DFT results

When 2H-SZn (at 7.5 GPa) is calculated with PET-OMAD-S (machine-learned potential), the elastic constant C44 is 26.77 GPa, the Voigt-Reuss-Hill Poisson ratio ν_VRH is 0.363, the longitudinal wave velocity of the polycrystalline aggregate is 5.796 km s⁻¹, the isotropic aggregate V_S is 2.688 km s⁻¹ and the θ_D^el is 345.7 K. When SZn (P63mc) at ambient pressure is measured, the C44 is 28.6 GPa and the Poisson's ratio is 0.31 (single crystal). When SZn (cubic, F-43m) at ambient pressure is measured, the Debye temperature is 330 K. When SZn (sphalerite, F-43m) at ambient pressure is measured, the longitudinal speed of sound is 5.31 km/s (mean value for mineral) and the transverse speed of sound is 2.56 km/s.
We ran DFT (LDA) on B2 AgMg [No. 221] and found that its elastic constant C44 is 60.70 GPa and its Voigt-Reuss-Hill Poisson ratio ν_VRH is 0.326. In the lab, it shows a C44 of 51.7 GPa (beta', single crystal, 77 K).
When fluorite CdF2 [Fm-3m] is calculated with DFT (PBEsol), the elastic constant C44 is 21.74 GPa, the Voigt-Reuss-Hill Poisson ratio ν_VRH is 0.368, the longitudinal wave velocity of the polycrystalline aggregate is 4.888 km s⁻¹, the isotropic aggregate V_S is 2.233 km s⁻¹ and the θ_D^el is 317.9 K. Experiment gives it a C44 of 21.75 GPa (fluorite, single crystal, 300 K, ultrasonic), a Poisson's ratio of 0.36 (fluorite, 295 K, Hill average of single-crystal constants, ultrasonic pulse), a longitudinal speed of sound of 4.838 km/s (fluorite, 295 K, Hill average of single-crystal constants, ultrasonic pulse), a transverse speed of sound of 2.274 km/s (fluorite, 295 K, Hill average of single-crystal constants, ultrasonic pulse) and a Debye temperature of 328 K.
We ran SevenNet-0 (machine-learned potential) on BInN2 [No. 115] and found that its elastic constant C44 is 39.94 GPa, its Voigt-Reuss-Hill Poisson ratio ν_VRH is 0.348, its longitudinal wave velocity of the polycrystalline aggregate is 6.346 km s⁻¹, its isotropic aggregate V_S is 3.065 km s⁻¹ and its θ_D^el is 471.0 K.
We ran rigid-ion Morse (force field) on O4SiTi [No. 119] and found that its elastic constant C44 is 112.7 GPa, its Voigt-Reuss-Hill Poisson ratio ν_VRH is 0.325, its longitudinal wave velocity of the polycrystalline aggregate is 9.496 km s⁻¹, its isotropic aggregate V_S is 4.839 km s⁻¹ and its θ_D^el is 744.9 K.
We ran PET-MAD-S 1.6 (machine-learned potential) on MoN3Ta2 [No. 187] and found that its elastic constant C44 is 130.4 GPa, its Voigt-Reuss-Hill Poisson ratio ν_VRH is 0.243, its longitudinal wave velocity of the polycrystalline aggregate is 6.123 km s⁻¹, its isotropic aggregate V_S is 3.566 km s⁻¹ and its θ_D^el is 537.0 K.
We ran DFT (PBEsol) on B2GaP3 [No. 156] and found that its elastic constant C44 is 78.41 GPa, its Voigt-Reuss-Hill Poisson ratio ν_VRH is 0.217, its Vickers hardness H_V from an empirical formula is 12.97 GPa, its longitudinal wave velocity of the polycrystalline aggregate is 8.120 km s⁻¹, its isotropic aggregate V_S is 4.879 km s⁻¹ and its θ_D^el is 664.5 K.
We ran DFT (PBEsol) on Pt [No. 225] and found that its elastic constant C44 is 78.88 GPa, its Drude plasma energy ħω_p averaged over directions is 8.898 eV, its direction-averaged ρλ is 3.458 10⁻¹⁶ Ω m², its Voigt-Reuss-Hill Poisson ratio ν_VRH is 0.392, its longitudinal wave velocity of the polycrystalline aggregate is 4.187 km s⁻¹ and its isotropic aggregate V_S is 1.764 km s⁻¹. When it is measured, the C44 is 76.5 GPa (single crystal, 300 K), the plasma energy is 6.6 eV (300 K, infrared Drude fit), the Poisson's ratio is 0.38 (293 K), the longitudinal speed of sound is 3.96 km/s (polycrystal, 293 K) and the transverse speed of sound is 1690 m/s (fcc).
When C2Hf2NTi [No. 164] is calculated with PET-OMAD-S (machine-learned potential), the elastic constant C44 is 195.5 GPa, the Voigt-Reuss-Hill Poisson ratio ν_VRH is 0.205, the longitudinal wave velocity of the polycrystalline aggregate is 6.620 km s⁻¹, the isotropic aggregate V_S is 4.033 km s⁻¹ and the θ_D^el is 592.1 K.
We ran DFT (PBEsol) on L12 AgPt3 [Pm-3m] and found that its elastic constant C44 is 98.83 GPa, its Voigt-Reuss-Hill Poisson ratio ν_VRH is 0.359, its longitudinal wave velocity of the polycrystalline aggregate is 4.254 km s⁻¹, its isotropic aggregate V_S is 1.993 km s⁻¹ and its θ_D^el is 269.3 K.
We ran SevenNet-l3i5 (machine-learned potential) on GeSi3Sn2 [No. 156] and found that its elastic constant C44 is 25.72 GPa.
We ran PET-OMat-S+D3(BJ) (machine-learned potential) on AlIn2N4Sc [No. 160] and found that its elastic constant C44 is 106.1 GPa, its Voigt-Reuss-Hill Poisson ratio ν_VRH is 0.252, its longitudinal wave velocity of the polycrystalline aggregate is 7.248 km s⁻¹, its isotropic aggregate V_S is 4.175 km s⁻¹ and its θ_D^el is 616.7 K.
We ran PET-OMAD-S (machine-learned potential) on CuIr [No. 187] and found that its elastic constant C44 is 67.78 GPa, its Voigt-Reuss-Hill Poisson ratio ν_VRH is 0.329, its longitudinal wave velocity of the polycrystalline aggregate is 4.810 km s⁻¹, its isotropic aggregate V_S is 2.429 km s⁻¹ and its θ_D^el is 345.1 K.
We ran PET-MAD-S 1.6 (machine-learned potential) on GeSi3Ta2 [No. 99] and found that its elastic constant C44 is 176.9 GPa, its Voigt-Reuss-Hill Poisson ratio ν_VRH is 0.170, its longitudinal wave velocity of the polycrystalline aggregate is 5.769 km s⁻¹, its isotropic aggregate V_S is 3.637 km s⁻¹ and its θ_D^el is 486.4 K.
We ran PET-OMAD-S (machine-learned potential) on AgAuSn [No. 139] and found that its elastic constant C44 is 24.65 GPa, its Voigt-Reuss-Hill Poisson ratio ν_VRH is 0.394, its longitudinal wave velocity of the polycrystalline aggregate is 3.178 km s⁻¹, its isotropic aggregate V_S is 1.330 km s⁻¹ and its θ_D^el is 165.8 K.
When NbCo2Ni [P4/mmm] is calculated with PET-OMat-S (machine-learned potential), the elastic constant C44 is 96.51 GPa, the Voigt-Reuss-Hill Poisson ratio ν_VRH is 0.348, the longitudinal wave velocity of the polycrystalline aggregate is 5.405 km s⁻¹, the isotropic aggregate V_S is 2.607 km s⁻¹ and the θ_D^el is 374.2 K.
We ran PET-OMAD-S (machine-learned potential) on Bi2ILuO4 [No. 123] and found that its elastic constant C44 is 24.42 GPa, its Voigt-Reuss-Hill Poisson ratio ν_VRH is 0.235, its longitudinal wave velocity of the polycrystalline aggregate is 3.591 km s⁻¹, its isotropic aggregate V_S is 2.115 km s⁻¹ and its θ_D^el is 267.0 K.
When α-MgH2 [P42/mnm] is calculated with PET-OMAD-S (machine-learned potential), the elastic constant C44 is 32.37 GPa, the Voigt-Reuss-Hill Poisson ratio ν_VRH is 0.261, the longitudinal wave velocity of the polycrystalline aggregate is 8.041 km s⁻¹, the isotropic aggregate V_S is 4.571 km s⁻¹ and the θ_D^el is 701.6 K.
We ran PET-OMAD-S (machine-learned potential) on defect chalcopyrite HgIn2Te4 and found that its elastic constant C44 is 19.09 GPa, its Voigt-Reuss-Hill Poisson ratio ν_VRH is 0.248, its longitudinal wave velocity of the polycrystalline aggregate is 2.524 km s⁻¹, its isotropic aggregate V_S is 1.460 km s⁻¹ and its θ_D^el is 148.5 K.
We ran DFT (PBEsol) on rutile F2Mg and found that its elastic constant C44 is 53.01 GPa, its Voigt-Reuss-Hill Poisson ratio ν_VRH is 0.282, its longitudinal wave velocity of the polycrystalline aggregate is 7.337 km s⁻¹, its isotropic aggregate V_S is 4.043 km s⁻¹ and its θ_D^el is 605.1 K. Experiment gives it a C44 of 55.2 GPa (single crystal, 298 K, ultrasonic pulse), a Poisson's ratio of 0.269, a longitudinal speed of sound of 7.41 km/s (rutile, polycrystal, 298 K, ultrasonic pulse), a transverse speed of sound of 4.164 km/s (rutile, polycrystal, 298 K, ultrasonic pulse) and a Debye temperature of 602 K (rutile type, derived from elastic constants).
We ran PET-OMAD-S (machine-learned potential) on CHf2N2Nb [No. 156] and found that its elastic constant C44 is 201.1 GPa, its Voigt-Reuss-Hill Poisson ratio ν_VRH is 0.239, its longitudinal wave velocity of the polycrystalline aggregate is 6.302 km s⁻¹, its isotropic aggregate V_S is 3.690 km s⁻¹ and its θ_D^el is 542.0 K.
When chalcopyrite GaLiTe2 [No. 122] is calculated with PET-OMAD-S (machine-learned potential), the elastic constant C44 is 16.68 GPa, the Voigt-Reuss-Hill Poisson ratio ν_VRH is 0.318, the longitudinal wave velocity of the polycrystalline aggregate is 3.031 km s⁻¹, the isotropic aggregate V_S is 1.565 km s⁻¹ and the θ_D^el is 169.2 K.
We ran DFT (PBEsol) on Ca2Sb [No. 139] and found that its elastic constant C44 is 25.72 GPa, its Voigt-Reuss-Hill Poisson ratio ν_VRH is 0.202, its longitudinal wave velocity of the polycrystalline aggregate is 4.536 km s⁻¹, its isotropic aggregate V_S is 2.771 km s⁻¹ and its θ_D^el is 291.0 K.
We ran DFT (PBEsol) on BAl2AsSb2 [I-4m2] and found that its elastic constant C44 is 49.61 GPa, its Voigt-Reuss-Hill Poisson ratio ν_VRH is 0.264, its Vickers hardness H_V from an empirical formula is 6.048 GPa, its longitudinal wave velocity of the polycrystalline aggregate is 5.235 km s⁻¹, its isotropic aggregate V_S is 2.963 km s⁻¹ and its θ_D^el is 343.7 K.
When CCaSe3 [No. 167] is calculated with MACE-MPA-0 (machine-learned potential) (remark: doubtful: it relaxed to a cell whose proportions differ from the given one's by over 8%), the elastic constant C44 is 10.83 GPa, the Voigt-Reuss-Hill Poisson ratio ν_VRH is 0.403, the longitudinal wave velocity of the polycrystalline aggregate is 3.079 km s⁻¹, the isotropic aggregate V_S is 1.242 km s⁻¹ and the θ_D^el is 139.6 K.
We ran DFT (PBE) on rock-salt LaSe [Fm-3m] and found that its elastic constant C44 is 16.70 GPa, its Drude plasma energy ħω_p averaged over directions is 5.320 eV, its direction-averaged ρλ is 12.03 10⁻¹⁶ Ω m², its Voigt-Reuss-Hill Poisson ratio ν_VRH is 0.299, its longitudinal wave velocity of the polycrystalline aggregate is 4.203 km s⁻¹ and its isotropic aggregate V_S is 2.250 km s⁻¹.
When AgAuSn2 [No. 164] is calculated with PET-OMat-S (machine-learned potential), the elastic constant C44 is 18.88 GPa, the Voigt-Reuss-Hill Poisson ratio ν_VRH is 0.397, the longitudinal wave velocity of the polycrystalline aggregate is 2.964 km s⁻¹, the isotropic aggregate V_S is 1.223 km s⁻¹ and the θ_D^el is 142.6 K.
We ran MACE-MPA-0 (machine-learned potential) on CuRu3 [No. 187] and found that its elastic constant C44 is 96.91 GPa, its Voigt-Reuss-Hill Poisson ratio ν_VRH is 0.292, its longitudinal wave velocity of the polycrystalline aggregate is 6.111 km s⁻¹, its isotropic aggregate V_S is 3.312 km s⁻¹ and its θ_D^el is 461.6 K.
We ran PET-OMAD-S (machine-learned potential) on AuLaSb2 [No. 129] and found that its elastic constant C44 is 27.59 GPa, its Voigt-Reuss-Hill Poisson ratio ν_VRH is 0.309, its longitudinal wave velocity of the polycrystalline aggregate is 3.377 km s⁻¹, its isotropic aggregate V_S is 1.775 km s⁻¹ and its θ_D^el is 201.3 K.
We ran PET-OMAD-S (machine-learned potential) on AsTa [No. 109] and found that its elastic constant C44 is 89.70 GPa, its Voigt-Reuss-Hill Poisson ratio ν_VRH is 0.283, its longitudinal wave velocity of the polycrystalline aggregate is 4.914 km s⁻¹, its isotropic aggregate V_S is 2.705 km s⁻¹ and its θ_D^el is 348.5 K.
When GaAl2N2As [I-4m2] is calculated with PET-OMAD-S (machine-learned potential), the elastic constant C44 is 82.30 GPa, the Voigt-Reuss-Hill Poisson ratio ν_VRH is 0.317, the Vickers hardness H_V from an empirical formula is 8.137 GPa, the longitudinal wave velocity of the polycrystalline aggregate is 6.730 km s⁻¹, the isotropic aggregate V_S is 3.483 km s⁻¹ and the θ_D^el is 480.3 K.
We ran DFT (PBEsol) on Li3P [No. 225] and found that its elastic constant C44 is 67.31 GPa, its Voigt-Reuss-Hill Poisson ratio ν_VRH is 0.162, its longitudinal wave velocity of the polycrystalline aggregate is 7.677 km s⁻¹, its isotropic aggregate V_S is 4.875 km s⁻¹ and its θ_D^el is 682.3 K.